Calculated properties

formula & symmetry & case & experiment & method & result \\
\hline
BeCO$_{3}$ & P2$_{1}$3 & - & - & r²SCAN & net magnetization 0.00 μ_B/atom \\
Ag$_{3}$SI & R3 & - & Ag3SI (α, Im-3m): optical gap 1.47 eV (298 K, quenched, photoacoustic spectroscopy) & HSE & calculated E$_{g}$^dir 1.90 eV \\
CoWCl$_{5}$ & Cmme & - & - & r²SCAN+U+rVV10 & maximum atomic magnetic moment μ$_{max}$ 2.58 Bohr magnetons; μ$_{0M}$ 0.00 T; energy advantage of parallel spin alignment over the best alternative arrangement -218.6 meV per magnetic atom \\
BeO & F$\bar{4}$3m & temperature: 300, bands: hse06, carriers: holes, doping: 19 & - & phonons at Γ and the response to a field (r²SCAN) & relative permittivity ε$_{r}$ (static, AMSET input) 6.9; effective POP energy 137 meV \\
ThGeO$_{4}$ & I4$_{1}$/amd & - & volume 14.24 Å³/atom (diffraction) & r²SCAN & atomic volume 14.4 Å3/atom \\
MgZnSSe & P3m1 & at p = 1.5 GPa & - & GGA-PBEsol & volume change -2.347 % \\
NbWC & P4/nmm & - & - & r²SCAN & atomic volume 13.1 Å3/atom \\
TaSiC$_{2}$ & R$\bar{3}$m & - & - & GGA-PBEsol & incompressibility 292 GPa \\
Cs$_{3}$As$_{7}$ & R3 & - & Cs3As7 (Pbca): volume 36.98 Å³/atom (diffraction) & r²SCAN+rVV10 & atomic volume 39.0 Å3/atom \\
Ba$_{2}$NiSi & Pmmn & - & - & r²SCAN & rms group velocity of electrons at the Fermi energy 3.49 10⁵ m/s \\
KGa3Ge & I4mm & - & - & r²SCAN & density ρ 4.92 g/cm^3; formation energy with respect to competing phases 33 meV/atom; E$_{coh}$ 2.84 eV atom⁻¹; N(E$_{F}$) 0.20 per eV per atom \\
Zn2SeS & P-4m2 & - & - & GGA-PBE & alloy formation enthalpy from the F$\bar{4}$3m parent compounds ZnSe and ZnS 10.06 meV/atom \\